{"compound": "pyrite-type MgTe₂", "space_group": "Pa3̄", "method": "PET-OMAD-S (machine-learned potential)", "modulus of rigidity (Hill average) [GPa]": 23.85, "Young's modulus (Voigt–Reuss–Hill average) [GPa]": 59.98, "elastic stiffness c11 [GPa]": 72.98, "elastic stiffness c12 [GPa]": 25.29, "elastic stiffness c44 [GPa]": 23.86, "Voigt-Reuss-Hill Poisson ratio ν_VRH": 0.257}
{"compound": "BN", "space_group": "P6̄m2", "system": "biaxially strained by -1.5% in the (0001) plane", "method": "rev-vdW-DF2", "calculated band gap [eV]": 4.37, "experimental value": "unstrained BN (P-6m2): optical gap 6.04 eV (deep-UV cryogenic micro-photoluminescence of the exciton)"}
{"compound": "ZnCdSe₂", "space_group": "P4̄m2", "method": "r2SCAN+D3(BJ)", "remark": "doubtful: it includes the strain energy of another functional's geometry", "E_form [eV/atom]": -0.75}
{"compound": "Ag₅LaBa₂S₆", "space_group": "C2/m", "method": "r2SCAN", "total magnetic moment per atom [μB per atom]": 0.00}
{"compound": "Y₂C", "space_group": "R3̄m", "system": "at 3 GPa", "method": "PBEsol", "dilatation ΔV/V [%]": -4.384}
{"compound": "WFeO₄", "space_group": "F4̄3m", "method": "PBE", "atomic volume [Å^3/atom]": 26.4, "experimental value": "WFeO4 (P2/c): volume 11.31 Å³/atom (diffraction)"}
{"compound": "BiSb3Te6", "space_group": "Cm", "system": "P substituting for Te (site 4 of 6), 1 in 18", "method": "PBE+D3(BJ)", "unit-cell edge length a [angstrom]": 7.381, "b [angstrom]": 4.259, "lattice parameter c [angstrom]": 20.08, "mean distance between the dopant and its 3 nearest neighbours [angstrom]": 2.657, "atomic volume change ΔΩ/Ω_0 [%]": -2.349}
{"compound": "Sb₂O₃", "space_group": "Pnma", "method": "PBE", "atomic volume [Å^3/atom]": 20.6, "experimental value": "Sb2O3 (Fd-3m): volume 17.17 Å³/atom (diffraction)"}
{"compound": "PdCoK₂F₆", "space_group": "P4/mmm", "method": "r2SCAN+U", "maximum magnetic moment on an individual atom [μB]": 2.58, "energy change from FM to the most stable non-FM ordering [meV per magnetic atom]": -187}
{"compound": "GaAsO4", "space_group": "I-4", "method": "r2SCAN", "ω_max(Γ) without LO-TO splitting [cm⁻¹]": 921, "strongest Raman mode frequency [cm⁻¹]": 399, "dS/dΩ of the strongest Raman line with ω > 50 cm⁻¹ [10⁻⁹ per cm and steradian]": 198.1, "Raman efficiency summed over all non-longitudinal modes above 50 cm⁻¹ [10⁻⁹ per cm and steradian]": 317.2, "integrated intensity of the dominant Raman line normalised to the sum over all lines above 50 cm⁻¹ (LO lines excluded) [%]": 62}
{"compound": "In₃PAsSb", "space_group": "Imm2", "method": "PBEsol", "minimum optical phonon frequency ω_min at the Γ point (imaginary modes negative) [cm⁻¹]": 38.54}
{"compound": "CaAl2Se4", "space_group": "Cccm", "method": "r2SCAN", "total magnetic moment per atom [μB per atom]": 0.00}
{"compound": "beta-brass (ZnCu)", "space_group": "Pm-3m", "method": "PBEsol", "density of states N(E) averaged over approximately E_F ± 0.2 eV [states/eV per atom]": 0.244, "⟨v_F⟩ [10⁵ m/s]": 12.89, "modulus of rigidity (Hill average) [GPa]": 37.70, "Young's modulus (Voigt–Reuss–Hill average) [GPa]": 103.6, "elastic stiffness c11 [GPa]": 145.1, "elastic stiffness c12 [GPa]": 133.1, "experimental value": "shear modulus 36.9 GPa (298 K, Hill average of single-crystal elastic constants, ultrasonic), C11 129.1 GPa (bcc, single crystal, ordered), C12 109.7 GPa (298 K, adiabatic); ZnCu (bcc): Young's modulus 98.067 GPa (polycrystal)"}
{"compound": "TiWN", "space_group": "R3m", "method": "PBE", "density of states N(E) averaged over approximately E_F ± 0.2 eV [states/eV per atom]": 0.587, "⟨v_F⟩ [10⁵ m/s]": 3.876}
{"compound": "CsSbCO₃F₂", "space_group": "P1̄", "method": "r2SCAN", "E_form [eV/atom]": -2.01}
{"compound": "RhPt", "space_group": "P3̄m1", "method": "WC+SOC", "calculated band gap [eV]": 0.00}